Simulation summary

According to r²SCAN, NiCo3Fe2O8 [C2/m] has a ΔE_f of -1.4 eV atom⁻¹. According to GGA-PBE, Li3Sc4Pd3 [P4/mmm] has a density of 4.51 g/cc, a formation energy ΔE_cp relative to the most competing phases of 59 meV atom⁻¹, an E_coh of 3.74 eV atom⁻¹ and a DOS at the Fermi level of 0.79 per eV per atom. In the lab, HgAl2Se4 (spinel, Fd-3m) shows a density of 6.06 g/cm³ (metastable high-pressure phase, X-ray density). At the HSE level, defect chalcopyrite HgAl2Se4 shows a calculated smallest direct band-gap energy E_g,dir of 2.42 eV, a density of 5.17 g/cc and a formation energy ΔE_cp relative to the most competing phases of -29 meV atom⁻¹. When K0.5Bi0.5TiO3 (alloy, P4mm) is measured, the optical gap is 3.01 eV (ceramic, direct, (αhν)^2 plot, UV-visible Tauc plot). At the HSE level, KBiTi2O6 [P4mm] shows a calculated smallest direct band-gap energy E_g,dir of 4.04 eV. As measured, LiCl (Fm-3m) has a band gap of 9.5 eV (rock-salt, approximate). At the PBE+D3(BJ) level, rock-salt lithium chloride shows a calculated energy band gap of 6.7 eV. According to r²SCAN, La2BiO3Br3 [Pmmn] has a density of 6.43 g/cc and an E_coh of 5.13 eV atom⁻¹. At the r²SCAN level, CrRu3Si3Te [R3] shows a G of 54 GPa and an E-modulus of 138 GPa. According to PBE+D3(BJ), a two-dimensional crystal of ordered GaTe0.5Se0.5 [R3m] (1-layer slab) has a cleaving energy of 0.3 J/m2. Measurements on Zr (Im-3m) find a volume of 23.72 Å³/atom (diffraction). At the r²SCAN level, zirconium (Zr) [Fm-3m] shows a mean atomic volume of 23 Å^3/atom. When Ba2FeWO6 (I4/m) is measured, the ordered moment is 3.49 μB (for Fe, 10 K, neutron powder diffraction). According to r²SCAN, double perovskite Ba2FeWO6 [Fm-3m] has a highest magnetic moment on any atom of 3.64 μ_B, a net magnetization of 0.35 T and an unsigned degree of spin polarisation at E_F of 100 %. At the r²SCAN level, CeRu3Si2 [P6/mmm] shows a mean atomic volume of 16 Å^3/atom. According to GGA-PBE, lithium hydrogen sulfide (LiHS) [Ama2] has a calculated smallest direct band-gap energy E_g,dir of 3.44 eV. According to linear response in PBEsol, AgTaS2 [P-6m2] has a total EPC strength of 0.63. At the PBEsol+DMFT at 600 K with a fixed double counting level, CoPd [P-6m2] (double counting: fixed, kelvin: 600) shows a magnetic-ion contribution to the states at the poorer edge of the DMFT gap (0 if there is no gap or a wide band sets it) of 0.0 %. At the Boltzmann equation in r2SCAN level, ZrCoAs [F-43m] (temperature: 300) shows a r2SCAN direction-averaged lattice thermal conductivity κ_L at room temperature of 23.4 W/m-K. According to r²SCAN, Sc3Be2Si4 [P-62m] has a density of 3.16 g/cc, a formation energy ΔE_cp relative to the most competing phases of -26 meV atom⁻¹, an E_coh of 4.88 eV atom⁻¹ and a DOS at the Fermi level of 0.28 per eV per atom.